First-principles data

LiYb(CO$_3$)$_2$ [C2/c, no. 15] | hybrid DFT (HSE06) | computed lowest direct bandgap: 3.69 eV
Y3Mg3Pt2Ag [P-62m] | DFT (r2SCAN) | imaginary part of the dielectric constant due to interband transitions at 0.5 eV: 83 | imaginary part of the dielectric constant due to interband transitions at 0.75 eV: 65 | imaginary part of the dielectric constant due to interband transitions at 1 eV: 36 | imaginary part of the dielectric constant due to interband transitions at 1.25 eV: 23 | imaginary part of the dielectric constant due to interband transitions at 1.5 eV: 12 | imaginary part of the dielectric constant due to interband transitions at 2 eV: 20
AgAlS2 [I-42d] | dielectric-dependent hybrid r²SCAN | computed bandgap including spin-orbit coupling: 3.83 eV [observed: band gap 3.13 eV (single crystal, room-temperature gap)]
K$_3$Ho$_3$ZrSe$_8$ [R$\bar{3}$m, no. 166] | r²SCAN+rVV10 | E$_{form}$: -1.95 eV/atom